First-principles data

SevenNet-0+D3(BJ) (machine-learned potential) run on TeOF2 (Pca21) finished: lowest optical phonon frequency at Γ (imaginary shown as negative) = 38.65 cm^-1
r²SCAN run on SrCu2Ge2 (I4/mmm) finished: ωp = 5.86 eV, vF,rms = 8.95 ×10⁵ m/s, resistivity–mean free path product (ρλ) = 13.0 ×10⁻¹⁶ Ω m², minimum unscreened plasma frequency = 5.36 eV, maximum plasma frequency = 6.76 eV, product of resistivity and electron mean free path along the most favourable axis = 10.6 ×10⁻¹⁶ Ω m²
GGA-PBEsol run on TiTa3V8B8C4 (Cmmm) finished: total magnetic moment per atom = 0.00 μ_B/atom
vdW-DF3-opt1 run on Ga2AlBN4 (P3m1) finished: computed Eg (direct) = 2.801 eV
r2SCAN+rVV10 run on Rb8Au3OBr3 (R-3m) finished: mean Bader basin volume V_Bader of Rb = 29.3 Å3, mean Bader basin volume V_Bader of Au = 51.4 Å3, mean Bader basin volume V_Bader of O = 22.4 Å3, mean Bader basin volume V_Bader of Br = 47.6 Å3
r²SCAN run on Bi12TiO20 (I23) finished: V/N = 16.2 Å³/atom; vs experimental value: volume 16.09 Å³/atom (293 K, diffraction)
GGA-PBEsol run on NbMoW2 (P4/mmm) finished: V/N = 16.0 Å³/atom
r²SCAN run on SrCaSi4 (I-4m2) finished: product of resistivity and electron mean free path along the c direction = 34.48 10⁻¹⁶ Ω m²
GGA-PBEsol run on B4PAs2Sb (Pmm2), biaxial ε∥ = +1%, (100) plane finished: lowest optical phonon frequency at Γ (imaginary shown as negative) = 119.2 cm^-1, Tr(κL)/3 at 300 K = 193.0 W/(m K), orientation-averaged phonon thermal conductivity at 300 K for isotopically pure material = 224.0 W/(m K)
GGA-PBEsol run on Ti4Fe5Ga (P4/mmm), (110) surface, 8.2 Å film finished: total magnetic moment per atom = 0.27 μ_B/atom
r²SCAN run on Ag2ZnAl3 (P63/mmc) finished: E_f = 0.01 eV atom⁻¹
r²SCAN run on Nb4AuSiC2 (P-6m2) finished: unscreened plasma energy of the conduction electrons = 3.28 eV, minimum unscreened plasma energy over polarizations = 2.72 eV, lowest volume plasmon energy Ep = 19.21 eV, total solar absorptance of an opaque surface = 42 %, visible light transmission (VLT) through a 10 nm film = 23 %, spectral width of the hyperbolic regime = 0.00 eV